We ran r2SCAN on nowackiite (As4Cu6S12Zn3) and found that its calculated band-gap energy is 0.92 eV. We ran r2SCAN on GaSb3Ti2 [P-4m2, no. 115] and found that its C11 is 185 GPa, its C12 is 64.3 GPa, its C13 is 46.0 GPa, its C33 is 199 GPa, its C44 is 66.1 GPa and its C66 is 98.6 GPa. When interstitial H in scheelite-type YVO4 [I41/a] (in the growth that favours it most) is calculated with r2SCAN with HSE06 band edges, the formation energy (charge +1, Fermi level at VBM) is -1.76 eV, the formation energy (charge 0, Fermi level at VBM) is 1.35 eV and the formation energy (charge -1, Fermi level at VBM) is 6.26 eV. When GeRhTe4 [C2/m, no. 12] is calculated with r2SCAN+rVV10, the ρλ figure of merit along the worst transport axis is 27.4 ×10⁻¹⁶ Ω m². When conduction electrons in Ag2Al2S3Te [C2, no. 5] is calculated with HSE06 + spin-orbit coupling, the Seebeck coefficient (1e+18 cm⁻³ doping, 600 K) is -395 μV/K, the Seebeck coefficient (1e+19 cm⁻³ doping, 600 K) is -206 μV/K and the Seebeck coefficient (1e+20 cm⁻³ doping, 600 K) is -68 μV/K. When I4/mmm TiAl3(001) on Fm-3m CaF2(111), fit 2 is calculated with r2SCAN+rVV10, the shortest interfacial contact distance is 2.02 Å and the interface dipole barrier is 1.84 eV. We ran SevenNet-0 (machine-learned potential) on a substitutional P impurity at the N site (site 4 of 5) in CHf8N5 [P1, no. 1] (substituted fraction x = 1/10) and found that its energy of substitution is 2.22 eV. When Ir3Pt3Zr10 [P-62m, no. 189] is calculated with r2SCAN (remark: metallic, and in good metals electrons carry most of the heat), the longitudinal acoustic velocity is 4.49 km s⁻¹, the shear-wave speed cs is 1.97 km s⁻¹, the mean sound velocity vm is 2.22 km s⁻¹, the Debye temperature (ΘD) is 246 K and the minimum lattice thermal conductivity is 0.65 W/m·K. We ran r2SCAN on Sc8CuTe3 [Pm] and found that its total DOS at the Fermi energy calculated with SOC is 0.84 per eV per atom. We ran r2SCAN on FePd6Sn [P4/mmm] and found that its absolute local spin moment on Fe including SOC is 3.62 μB. We ran PET-OMat (a learned potential that was trained on PBE), at its own relaxed structure and not DFT's on orthorhombic C3Cr7 and found that its heat of formation is -0.13 eV atom⁻¹. Experimentally, it has a formation enthalpy of -149.2 kJ/mol, or -0.1546 eV/atom (298 K, adiabatic oxygen combustion calorimetry). We ran r2SCAN+rVV10 shifted to the HSE06 gap on Cd(NO3)(OH)·H2O [Pbca] and found that its n∞ is 1.65, its high-frequency dielectric constant is 2.71, its real refractive index (589 nm) is 1.67, its Δn (long-wavelength limit) is 0.190, its birefringence Δn at 589 nm is 0.204 and its reciprocal dispersive power is 45. We ran PBEsol on hexagonal diamond Si [P63/mmc] (-1% uniaxial strain along [0001]) and found that its V/N is 19.9 Å³/atom. Experiment gives unstrained Si (Fd-3m) a volume of 20.02 Å³/atom (diffraction). When Al3Pd2U [P6/mmm, no. 191] is calculated with MACE-MPA-0 (machine-learned potential) (remark: not the ground state), the min. optical phonon freq. at Γ (imag. as negative) is 83.52 cm^-1. We ran r2SCAN+rVV10 on Ag (111) in contact with PtSi (111) and found that its W_sep is 2.22 J m⁻², its work of adhesion (capped at twice the metal surface energy) is 2.22 J m⁻², its Young's contact angle is 38 ° and its interlayer distance at the interface is 1.90 Å. We ran PBEsol on Mn4ScTi [F-43m, no. 216] ((111) biaxial strain, ε∥ = -3%, ε⊥ = 0) and found that its calculated band-gap energy is 0.00 eV.